Simulation summary

formula, space group, case, expt., functional, result
LiCoGe, P4/nmm, -, -, "PET-OMat, harmonic, at constant volume, on a structure that the potential relaxed and DFT didn't", harmonic heat capacity at 298 K by a learned potential 67.2 J/(mol K)
TiN, P6_3/mmc, -, TiN (Fm-3m): heat capacity 37.22 J/(mol K) (300 K), "r²SCAN, harmonic, at constant volume", harmonic heat capacity at 298 K by r2SCAN 36.6 J/(mol K)
KNaLi2S2O8, P3, -, -, "a learned potential, harmonic, at constant volume, on a structure that the potential relaxed and DFT didn't", harmonic heat capacity at 298 K by a learned potential 238 J/(mol K)
3R-CuAlO2, -, -, "linear thermal expansion coefficient 11.2 10⁻⁶/K (delafossite, along a, 298 to 1273 K), linear thermal expansion coefficient 4.1 10⁻⁶/K (delafossite, along c, 298 to 1273 K)", DFT-PBEsol, lowest zone-center optical phonon frequency (negative if imaginary) 154.8 cm⁻¹; average linear thermal expansion coefficient at 300 K 6.587 10⁻⁶/K; α⊥c(300 K) 9.088 10⁻⁶/K; linear thermal expansion coefficient parallel to the c axis at 300 K 1.584 10⁻⁶/K; Grüneisen γ(300 K) 1.159; constant-pressure heat capacity (Cp) at 300 K 71.36 J/(mol K)
GeSi3, P-4m2, -, -, PET-OMAD-S (machine-learned potential), entropy (298.15 K) 92.76 J/(mol K)
ZnAl2SnAs4, I-4, temperature: 300, -, "PET-MAD, anharmonic (SCPH), at 300 K, on a structure that the potential relaxed and DFT didn't", "equilibrium volume at 300 K (SCPH, MLIP) 24.22 A^3/atom; MLP-based SCPH phonon entropy Sph at 300 K 249.6 J/(mol K)"
CsTi2O3F3, R3m, temperature: 300, -, "PET-MAD, anharmonic (SCPH), at 300 K, on a structure that the potential relaxed and DFT didn't", "equilibrium volume at 300 K (SCPH, MLIP) 15.28 A^3/atom; MLP-based SCPH phonon entropy Sph at 300 K 215.1 J/(mol K)"
Ti2CN, R-3m, element: Ti, -, "PBEsol, harmonic", "PBEsol first phonon gap edge ratio (upper/lower, 1 if gapless) 1.14; E_ZPE from PBEsol phonons 79.7 meV/atom; PBEsol vibrational entropy S_vib at 298 K 53.6 J/(mol K); Ti-projected mean phonon frequency from PBEsol 287 cm⁻¹; PBEsol average force constant of titanium 251 N/m; PBEsol rms displacement of Ti along one axis at 0 K 0.0367 Å"
Sc2AgRh, P4/mmm, -, -, PET-OMAD-S (machine-learned potential), average linear thermal expansion coefficient at 300 K 12.81 10⁻⁶/K; Grüneisen γ(300 K) 1.943; constant-pressure heat capacity (Cp) at 300 K 97.16 J/(mol K); entropy (298.15 K) 146.32 J/(mol K)
SrB6, Pm-3m, -, linear thermal expansion coefficient 6.7 10⁻⁶/K (CaB6 type), DFT-PBEsol, lowest zone-center optical phonon frequency (negative if imaginary) 161.9 cm⁻¹; average linear thermal expansion coefficient at 300 K 4.640 10⁻⁶/K; Grüneisen γ(300 K) 0.987; constant-pressure heat capacity (Cp) at 300 K 94.71 J/(mol K); entropy (298.15 K) 80.99 J/(mol K)
wurtzite BAs, P6_3mc, -, BAs (F-43m): standard entropy 31.5 J/(mol K) (298 K), DFT-PBEsol, entropy (298.15 K) 31.74 J/(mol K)
D022 NbPd3, I4/mmm, -, -, PET-OMAD-S (machine-learned potential), entropy (298.15 K) 136.72 J/(mol K)
Na2Sn2O3, I213, element: Na, -, "a learned potential, harmonic, on a structure that the potential relaxed and DFT didn't", "upper-to-lower edge frequency ratio of the lowest phonon band gap (machine-learning potential, 1 if no gap) 1.05; vibrational zero-point energy calculated with a machine learning force field 42.1 meV/atom; vibrational entropy at 298 K from a machine-learning potential 214.2 J/(mol K); Na-projected average phonon frequency ⟨ω⟩ (ML potential) 155 cm⁻¹; 1D u_rms (Na, 298 K, ML potential) 0.139 Å"
CsCl-type LaCd, -, 2 GPa, -, DFT-PBEsol, average linear thermal expansion coefficient at 300 K 7.456 10⁻⁶/K; Grüneisen γ(300 K) 0.864; constant-pressure heat capacity (Cp) at 300 K 51.04 J/(mol K); entropy (298.15 K) 102.84 J/(mol K)
NaLa2PS2, P6_3/mmc, element: Na, -, "PET-MAD, harmonic, on a structure that the potential relaxed and DFT didn't", "upper-to-lower edge frequency ratio of the lowest phonon band gap (machine-learning potential, 1 if no gap) 1; vibrational zero-point energy calculated with a machine learning force field 28.7 meV/atom; vibrational entropy at 298 K from a machine-learning potential 210.6 J/(mol K); Na-projected average phonon frequency ⟨ω⟩ (ML potential) 122 cm⁻¹; mean force constant of Na from a machine-learned potential 21 N/m"
hexagonal WC, -, -, "standard entropy 34 J/(mol K) (α, single crystal)", DFT-PBEsol, entropy (298.15 K) 31.54 J/(mol K)
CaZn2P2, P-3m1, -, -, PET-OMAD-S (machine-learned potential), lowest zone-center optical phonon frequency (negative if imaginary) 89.84 cm⁻¹; average linear thermal expansion coefficient at 300 K 11.55 10⁻⁶/K; α⊥c(300 K) 12.00 10⁻⁶/K; linear thermal expansion coefficient parallel to the c axis at 300 K 10.65 10⁻⁶/K; Grüneisen γ(300 K) 1.199; constant-pressure heat capacity (Cp) at 300 K 116.00 J/(mol K)
CaYCo2O6, Imm2, "double counting: following, kelvin: 600", -, PBEsol+DMFT at 600 K, relative DMFT spectral weight of the magnetic ions at the poorer gap edge (taken as 0 for no gap or a gap set by a wide band) 0.0 %; electronic heat capacity coefficient by DMFT 69 mJ/(mol K²)
LaYO3, P-6m2, -, -, DFT-PBEsol, entropy (298.15 K) 121.60 J/(mol K)
BPSe4, I-4, -, -, DFT-PBEsol, lowest zone-center optical phonon frequency (negative if imaginary) 70.52 cm⁻¹; mean electronic dielectric constant ε∞ 8.502; average linear thermal expansion coefficient at 300 K 9.853 10⁻⁶/K; Grüneisen γ(300 K) 0.537; constant-pressure heat capacity (Cp) at 300 K 129.30 J/(mol K); entropy (298.15 K) 183.84 J/(mol K)
Li2Si2O5, Ccc2, -, "heat capacity 144.7 J/(mol K) (powder, 298.15 K, adiabatic calorimetry)", "r²SCAN, quasi-harmonic to first order, at constant pressure, with the electrons' part, if any", r2SCAN isobaric heat capacity at 300 K 143.1 J/(mol K)
InAs, -, -, "linear thermal expansion coefficient 5.3 10⁻⁶/K (zincblende), Grüneisen parameter 0.54 (298 K), heat capacity 47.4 J/(mol K) (300 K), standard entropy 75.7 J/(mol K) (single crystal, 298 K)", PET-OMAD-S (machine-learned potential), average linear thermal expansion coefficient at 300 K 6.106 10⁻⁶/K; Grüneisen γ(300 K) 0.705; constant-pressure heat capacity (Cp) at 300 K 47.78 J/(mol K); entropy (298.15 K) 78.44 J/(mol K)
V7O15, P1, -, -, "a learned potential, harmonic, on a structure that the potential relaxed and DFT didn't", "upper-to-lower edge frequency ratio of the lowest phonon band gap (machine-learning potential, 1 if no gap) 1.08; vibrational zero-point energy calculated with a machine learning force field 75.8 meV/atom; vibrational entropy at 298 K from a machine-learning potential 407 J/(mol K)"
ScMgCu4, F-43m, -, -, "PBEsol, harmonic, at constant volume", harmonic Cv(298 K) from PBEsol 139.8 J/(mol K)
CaAg3, Pm-3m, -, -, DFT-PBEsol, average linear thermal expansion coefficient at 300 K 29.25 10⁻⁶/K; Grüneisen γ(300 K) 2.897; constant-pressure heat capacity (Cp) at 300 K 105.72 J/(mol K); entropy (298.15 K) 184.60 J/(mol K)
Dy2Pt4Ga3, Cmce, -, -, "r²SCAN, quasi-harmonic to first order, at constant pressure, with the electrons' part, if any", r2SCAN isobaric heat capacity at 300 K 225.0 J/(mol K)
antiperovskite K3IO, -, -, -, DFT-PBEsol, lowest zone-center optical phonon frequency (negative if imaginary) 67.59 cm⁻¹; average linear thermal expansion coefficient at 300 K 30.66 10⁻⁶/K; Grüneisen γ(300 K) 1.429; constant-pressure heat capacity (Cp) at 300 K 124.75 J/(mol K); entropy (298.15 K) 215.70 J/(mol K)
Cu3TaTe4, P-43m, -, -, DFT-PBEsol, lowest zone-center optical phonon frequency (negative if imaginary) 64.41 cm⁻¹; average linear thermal expansion coefficient at 300 K 12.47 10⁻⁶/K; Grüneisen γ(300 K) 0.852; constant-pressure heat capacity (Cp) at 300 K 193.68 J/(mol K); entropy (298.15 K) 319.20 J/(mol K)
AlB2-type NbB2, -, -, "linear thermal expansion coefficient 8 10⁻⁶/K, heat capacity 48 J/(mol K) (hexagonal), standard entropy 38.1 J/(mol K) (298.15 K, low-temperature heat capacity)", DFT-PBEsol, average linear thermal expansion coefficient at 300 K 5.589 10⁻⁶/K; Grüneisen γ(300 K) 1.699; constant-pressure heat capacity (Cp) at 300 K 49.44 J/(mol K); entropy (298.15 K) 39.09 J/(mol K)
AgZn3, P63/mmc, -, -, "PET-OMAD, quasi-harmonic to first order, at constant pressure (on a structure that the potential relaxed and DFT didn't)", heat capacity at constant pressure at 300 K by a learned potential 96.8 J/(mol K)
alpha-Mg, -, -, "linear thermal expansion coefficient 25.4 10⁻⁶/K (293 K, selected literature value), linear thermal expansion coefficient 27.1 10⁻⁶/K (in the basal plane, 293 K), linear thermal expansion coefficient 26 10⁻⁶/K (along c, 293 K), Grüneisen parameter 1.46 (293 K), heat capacity 25.4 J/(mol K) (hexagonal, 273 to 373 K)", DFT-PBEsol, lowest zone-center optical phonon frequency (negative if imaginary) 126.4 cm⁻¹; average linear thermal expansion coefficient at 300 K 23.26 10⁻⁶/K; α⊥c(300 K) 20.61 10⁻⁶/K; linear thermal expansion coefficient parallel to the c axis at 300 K 28.57 10⁻⁶/K; Grüneisen γ(300 K) 1.513; constant-pressure heat capacity (Cp) at 300 K 24.51 J/(mol K)
rock-salt KCl, Fm-3m, -, "linear thermal expansion coefficient 36 10⁻⁶/K (sylvite), Grüneisen parameter 1.44 (300 K), heat capacity 12.31 cal/(mol K) (298 K), standard entropy 82.59 J/(mol K) (sylvite, 298 K)", DFT-PBEsol, average linear thermal expansion coefficient at 300 K 37.35 10⁻⁶/K; Grüneisen γ(300 K) 1.581; constant-pressure heat capacity (Cp) at 300 K 51.12 J/(mol K); entropy (298.15 K) 82.82 J/(mol K)